DFT results

* scheelite calcium tungstate: DFT-r2SCAN highest vibration at Γ, without the longitudinal shift 925 cm⁻¹, strongest Raman line between 120 and 400 cm⁻¹ 333 cm⁻¹, scattering efficiency of the strongest Raman line between 120 and 400 cm⁻¹ 133.8 10⁻⁹ per cm and steradian, share of the strongest Raman line between 120 and 400 cm⁻¹ in the spectrum's area 15 %, scattering efficiency of all the Raman lines between 120 and 400 cm⁻¹, longitudinal ones aside 298.4 10⁻⁹ per cm and steradian; vs measured: highest zone-centre phonon = 912 cm⁻¹ (scheelite, quoted from earlier observation)